First-principles data

Compound & Space group & System & Method & Remark & top zone-centre optical mode [cm⁻¹] & observed \\
\hline
rock-salt LiBr & Fm-3m & - & r2SCAN & without LO-TO splitting & 159 & LiBr (Fm-3m): highest zone-centre phonon = 170 cm⁻¹ (film, far-infrared transmission) \\
Pt7Au & Fm-3m & - & PET-OMat-S (machine-learned potential) & without LO-TO splitting & 187 & - \\
ordered Mg0.5Zn0.5Se & Pmc21 & - & PET-OMAD-S (machine-learned potential) & without LO-TO splitting & 287 & - \\
SrPdZn & Pnma & - & r2SCAN & without LO-TO splitting & 160 & - \\
ordered Sn0.375Si0.125Ge0.5 & Pmm2 & 1.5 GPa & GFN1-xTB (tight binding) & without LO-TO splitting & 363 & - \\
AgBiNiF6 & P-31c & - & r2SCAN+U & has imaginary modes; without LO-TO splitting & 426 & - \\
Mg3VO4 & Cmmm & - & r2SCAN+U & without LO-TO splitting & 601 & - \\
BaAg2GeSe2S2 & C2 & - & r2SCAN+rVV10 & has imaginary modes; without LO-TO splitting & 383 & - \\
Be2CdSe2Te & Cmc21 & - & r2SCAN+D4 & without LO-TO splitting & 509 & - \\
Nb3Mn2Pd & P4/mmm & - & MACE-MPA-0 (machine-learned potential) & without LO-TO splitting & 246 & - \\
MgAg5P & P4/mmm & - & SevenNet-l3i5 (machine-learned potential) & without LO-TO splitting & 217 & - \\
SnO2 & Pnma & same cell size and shape as PbO2 & SevenNet-0 (machine-learned potential) & without LO-TO splitting & 557 & unstrained SnO2 (rutile, P42/mnm): highest zone-centre phonon = 776 cm⁻¹ (B2g Raman) \\
Ba2Zn3Ag & R-3m & - & SevenNet-l3i5 (machine-learned potential) & without LO-TO splitting & 97 & - \\
Pt2B & P63/mmc & - & PET-OMat-S (machine-learned potential) & without LO-TO splitting & 475 & - \\
ZrNbSe2Te2 & P2/m & - & rev-vdW-DF2 & without LO-TO splitting & 251 & - \\
Sc4ZnCdGa2 & P4/mmm & - & SevenNet-0 (machine-learned potential) & without LO-TO splitting & 171 & - \\
Zr4MoN5 & R-3m & - & PET-OMat-S (machine-learned potential) & without LO-TO splitting & 524 & - \\
ZrCo6Pt4Si2 & P-6m2 & - & PET-OMat-S (machine-learned potential) & without LO-TO splitting & 317 & - \\
Co8InSiAl6 & Fmmm & - & MACE-MPA-0 (machine-learned potential) & without LO-TO splitting & 357 & - \\
CaB4O6F2 & P-1 & - & r2SCAN & without LO-TO splitting & 1450 & - \\
Sc2GeSe4 & Fd-3m & - & PBEsol & without LO-TO splitting & 274 & - \\
InGaTlSb3 & Cc & - & PET-MAD-S 1.6 (machine-learned potential) & without LO-TO splitting & 202 & - \\
Rb4ZnSb2 & R-3m & - & PET-MAD-S 1.6 (machine-learned potential) & without LO-TO splitting & 289 & - \\
Ca2PdSi & Amm2 & - & PET-OMAD-S (machine-learned potential) & without LO-TO splitting & 337 & - \\